Simulation summary

r2SCAN+U+rVV10 gives rock-salt CoO (space group Fm-3m) a magnetic moment of 0.00 μB per atom.
r2SCAN+rVV10 predicts that Ag1 Cr1 S4 Ti1 (space group P2/m) has an electron effective mass of 0.46 electron masses.
As measured, unstrained WS2 (3R, R3m) has a smallest direct gap of 2.06 eV (77 K, A exciton transition energy, exciton binding not added). HSE06@PBE gives 3R-WS2 (space group R3m) (-3.6% biaxial strain in the (0001) plane, other dimensions held) a calculated smallest direct gap of 2.788 eV.
DFT-PBEsol gives Ca2 I1 P1 (space group R-3m) a lowest optical phonon at the zone centre (negative if imaginary) of 70.88 cm⁻¹, a mean lattice thermal conductivity at 300 K of 2.463 W/(m K), a lattice thermal conductivity across the c axis at 300 K of 2.844 W/(m K), a lattice thermal conductivity along the c axis at 300 K of 1.701 W/(m K) and a mean lattice thermal conductivity at 300 K with a single isotope of each element of 2.473 W/(m K).
DFT-r2SCAN predicts that GaBPSb (space group P3m1) (+4.5% biaxial strain in the (0001) plane, other dimensions held) has an energy relative to the unstrained cell of 52.76 meV/atom and a mean in-plane stress, positive in tension of 8.880 GPa.
DFT-PBE gives Ti3MoAl2N2 (space group P3m1) a density of states within about 0.2 eV of the Fermi level of 0.434 states/eV per atom.
DFT-r2SCAN gives Ag1 Br2 Cs1 (space group Cmcm) a static dielectric constant of 8.9.
DFT-r2SCAN gives Lu2 O9 Pr4 (space group C2/m) a density of 7.68 g/cm³.
DFT-r2SCAN gives Cr2 Os1 Si1 (space group F-43m) a density of 10.49 g/cm³, an energy above competing phases of 63 meV/atom, a cohesive energy of 5.11 eV/atom and a states at Fermi level of 0.60 per eV per atom.
DFT-r2SCAN predicts that Ca1 Ir2 (space group Fd-3m) (on the lattice of SrIr2) has a density of states within about 0.2 eV of the Fermi level of 0.975 states/eV per atom.
In experiments on NaF (Fm-3m), the density is 2.79 g/cm³ (293 K) and the cohesive energy is 3.92 eV per atom (NaCl structure). DFT-r2SCAN predicts that villiaumite (sodium fluoride) has a density of 2.88 g/cm³, an energy above competing phases of -637 meV/atom and a cohesive energy of 3.93 eV/atom.
DFT-PBEsol gives Al1 Sr1 Zn4 (space group Cmmm) (wavelength: 532, thickness: 10) a chroma C* of 2, a share of sunlight that a flat surface absorbs of 31 %, a transmittance of daylight through a film 10 nm thick of 14 %, a width of the hyperbolic range of photon energy of 0.00 eV and a contrast of the reflectance between polarisations at 532 nm of 7 points.
DFT-r2SCAN predicts that LiRhTiO4 (space group Imma) has a formation energy of -2.27 eV per atom.
DFT-PBEsol gives Cd1 S2 Zn1 (11-20) (space group R3m) (9.9 Å film) a surface electron affinity of 4.11 eV.
DFT-r2SCAN predicts that Bi1 Ru1 Se1 (space group P2_1/c) has a volume of 21.2 Å³ per atom.
GW (G0W0@r2SCAN) predicts that Na3 Sc3 Se10 Zr2 (space group C2/m) (start: r²SCAN) has a calculated band gap of 1.60 eV.
Experimentally, OsO2 (P42/mnm) has a formation enthalpy of -70.4 kcal/mol, or -1.02 eV/atom (298 K). DFT-r2SCAN gives OsO2 (osmium dioxide) (space group I4/m) a formation energy of -0.94 eV per atom.
Experiment gives CdSe (P63mc) at ambient pressure a volume of 28.05 Å³/atom (diffraction). Stillinger-Weber (force field) predicts that zinc-blende cadmium selenide (space group F-43m) (at 1 GPa) has a volume of 27.2 Å³ per atom.
DFT-r2SCAN predicts that Rb1 Te3 U1 Zn1 (space group Cmcm) (remark: the magnetic order is undecided) has a largest atomic moment of 2.84 μB, a magnetisation of 0.16 T and a lead of parallel spins over the best other order of 0.0 meV per magnetic atom.
MACE-MPA-0 (machine-learned potential) predicts that a neutral Mg antisite on the Ni site (3-fold site) in B6 Mg3 Ni20 (space group Fm-3m) (29-atom cell, from the pure elements) has a formation energy of 0.70 eV.
DFT-HSE06 predicts that Bi3 Li3 S4 Se2 (space group C2/m) has a calculated band gap of 1.36 eV.
r2SCAN+rVV10 with independent particles and HSE06's gap, at 589 nm predicts that GaBr2 (gallium dibromide) (space group Pnna) has a birefringence at 589 nm, if that lies below the direct gap of 0.044 and a refractive index at 589 nm, if that lies below the direct gap of 2.10.
Experimentally, GaN (P63mc) has a band gap of 3.39 eV (wurtzite, 298 K). r2SCANh gives wurtzite GaN (space group P63mc) a calculated smallest direct gap of 3.071 eV.
DFT-r2SCAN predicts that H3 Li4 (space group P-3m1) has a least plasma energy over polarisations of 0.61 eV, a share of sunlight that a flat surface absorbs of 55 %, a plasmonic quality −ε1/ε2 at 633 nm of 0.00, a reflectance at 633 nm of 52 % and a transmittance of daylight through a film 10 nm thick of 96 %.